Simulation summary

When wurtzite AlN in P63mc (+1% uniaxial strain along [11-20]) is calculated with PET-OMAD-S (machine-learned potential), the directionally averaged lattice thermal conductivity κL at 300 K is 294.7 W m-1 K-1, the κ_lat ⊥ c at 300 K is 304.0 W m-1 K-1, the c-axis phonon thermal conductivity κph at T = 300 K is 276.2 W m-1 K-1 and the isotropic average of the lattice thermal conductivity tensor at 300 K in the absence of isotopic disorder is 295.1 W m-1 K-1. In experiments on unstrained AlN (P63mc), the thermal conductivity is 180 W/(m K) (substrate ceramic). In experiments on unstrained AlN (wurtzite, P63mc), the thermal conductivity is 260 W/(m K).

We ran MACE-MPA-0+D3(BJ) (machine-learned potential) on a 2D slab of Sb2SeTe2 in No. 6 (2-layer-thick film) and found that its cleavage energy Ecl is 0.46 J m-2.

When GaN3Sr3 in No. 176 is calculated with r2SCAN, the ρ is 4.64 g/cm3, the signed distance to the hull of all other phases (positive above) is -30 meV per atom and the E_coh is 4.03 eV/atom. In the lab, it shows a density of 4.616 g/cm³ (hexagonal, 235 K, calculated from X-ray cell).

When BCs3P2 in No. 15 is calculated with PBE, the net spin moment is 0.00 μB per atom.

When Rh8Te5Zn5 in No. 87 is calculated with r2SCAN, the bulk elastic modulus is 117 GPa.

When BiFO in No. 62 is calculated with HSE06, the computed bandgap energy is 3.90 eV. When BiFO (P4/nmm) is measured, the band gap is 3.64 eV (optical gap).

We ran PBEsol on NaSbF6 in Fm-3m (remark: doubtful) and found that its hole effective mass (harmonic mean over directions) is 5.303 m_e.

We ran r2SCAN+D4 on Ge2Te3I4 in P-3m1 and found that its ρ is 5.33 g/cm3 and its signed distance to the hull of all other phases (positive above) is 34 meV per atom.

When Cl6HfHg in No. 148 is calculated with r2SCAN+rVV10, the average volume per atom is 24.8 Å3/atom.

We ran PBE on Cl6Cs2NaY in No. 225 and found that its computed Eg^dir is 5.10 eV.

We ran PET-OMat-S (machine-learned potential) on AgCoSn2(010) surface in No. 31 (13.8 Å thick layer) and found that its surface energy σ is 0.52 J m-2.

We ran HSE06 on Mg2Si in Fm-3m (-0.5% biaxial strain in the (110) plane) and found that its computed bandgap energy is 0.55 eV. Experimentally, unstrained Mg2Si (antifluorite, Fm-3m) has a band gap of 0.77 eV (0 K, indirect).

When KBaPt3Au in R3m is calculated with r2SCAN, the formation energy per atom is -0.60 eV/atom.

When MgCu2-type W2Zr is calculated with PBE, the DOS near EF (about ±0.2 eV) is 0.443 states/eV per atom.

When B7Cl12Dy4N7 in No. 143 is calculated with r2SCAN+rVV10, the ρ is 3.49 g/cm3 and the signed distance to the hull of all other phases (positive above) is 32 meV per atom.

When tetragonal BaO2 (2.5 GPa) is calculated with r2SCAN, the computed bandgap energy is 2.61 eV.

We ran PBEsol on SrCdF4 in P4/mmm (on the lattice of SrPbF4) (remark: doubtful) and found that its static dielectric constant is 27.8.

When InPd5Si in No. 123 is calculated with r2SCAN, the ρ is 10.23 g/cm3, the signed distance to the hull of all other phases (positive above) is -18 meV per atom, the E_coh is 4.55 eV/atom and the total density of states (TDOS) at EF is 0.27 per eV per atom.

When a sheet of SiV2MoO10 (+0.75% uniaxial strain in its plane, at right angles to a shortest lattice vector) is calculated with PBEsol, the ΔE vs. the undeformed cell is 0.017 meV per atom and the 2D uniaxial stress σ (positive in tension) is 0.286 N/m.

When Al2AsInP2 in No. 156 is calculated with PET-OMat-S (machine-learned potential), the bulk elastic modulus is 69 GPa.

We ran r2SCAN on HgS2O7 in P21/c and found that its net spin moment is 0.00 μB per atom.

We ran DD-r2SCANH on CaCl2 in No. 60 and found that its minimum direct energy gap less the fundamental gap with the dielectric-dependent hybrid DD-r²SCANH is 0.00 eV.

We ran r2SCAN on CsHg2NaP2 in No. 72 and found that its ρ is 5.33 g/cm3, its signed distance to the hull of all other phases (positive above) is 100 meV per atom and its E_coh is 1.90 eV/atom.

We ran r2SCAN on Ba3O7Ti2 in No. 42 and found that its ρ is 5.96 g/cm3, its signed distance to the hull of all other phases (positive above) is 5 meV per atom and its E_coh is 6.28 eV/atom.